Calculated properties

| crystal | space group | system | measured | theory | cell volume per atom [Å³ per atom] |
|---|---|---|---|---|---|
| CaMnMoP2 | No. 119 | - | - | PBEsol | 16 |
| tetragonal platinous sulfide | - | -0.5% [100] uniaxial strain | unstrained PtS (P42/mmc): volume 18.36 Å³/atom (diffraction) | PBEsol0+SOC | 18 |
| SSe3Te2Zr3 | No. 8 | - | - | rev-vdW-DF2 | 27 |
| SnSi3 | P-4m2 | - | - | HSE06 | 23 |
| GaGeBi2 | Fm-3m | - | - | SevenNet-l3i5 (machine-learned potential) | 26 |
| Cu2SiTe4Zn | No. 42 | - | - | PET-MAD-S 1.6 (machine-learned potential) | 27 |
| BeWO4 (beryllium tungstate) | No. 141 | - | - | HSE06 | 9 |
| BiTi2 | No. 139 | - | - | r2SCAN+rVV10 | 21 |